Task: estimate the HSE result for InGa5N5As (No. 156).
Answer: calculated E_gap 0.00 eV

Experiment gives YMnO3 (hexagonal, P63cm) an optical gap of 1.28 eV (single crystal, 298 K, absorption edge).
Q: What does r2SCAN+U give for yttrium manganate (No. 14)?
A: The calculated E_gap is 1.79 eV.

Task: estimate the r2SCANh result for ordered Mg2.5Zn10.5GaSe14 (No. 8).
Answer: calculated E_gap 1.66 eV

Q: What does B3LYP give for Li2Ti3Pd2AuInAl2 (No. 156)?
A: The calculated E_gap is 0.00 eV.

Task: estimate the WC result for a Rh3Sn(100) slab (No. 139) (7.9 Å film).
Answer: calculated E_gap 0.00 eV

Q: What does HSE give for Rb3La2PrTe6 (No. 12) (remark: 4f levels left out)?
A: The calculated E_gap is 2.13 eV.

Experiment gives PtS (tetragonal, B17, P42/mmc) an optical gap of 0.8 eV (polycrystal).
Task: estimate the HSE result for platinous sulfide (No. 84).
Answer: calculated E_gap 1.25 eV

Task: estimate the HSE result for hexagonal americium(III) iodide.
Answer: calculated E_gap 1.11 eV

Task: estimate the r2SCAN+SOC result for a Heusler MgPd2Sb(110) slab (9.1 Å film).
Answer: calculated E_gap 0.00 eV

In the lab, EuIn2As2 (P63/mmc) shows a band gap of 0.1 eV (doped, infrared interband onset).
Q: What does RPBE give for EuIn2As2 (No. 194)?
A: The calculated E_gap is 0.00 eV.

Q: What does r2SCAN0 give for layered LiVO2?
A: The calculated E_gap is 3.71 eV.

Q: What does HSE give for CsKGeSe3 (No. 12)?
A: The calculated E_gap is 2.41 eV.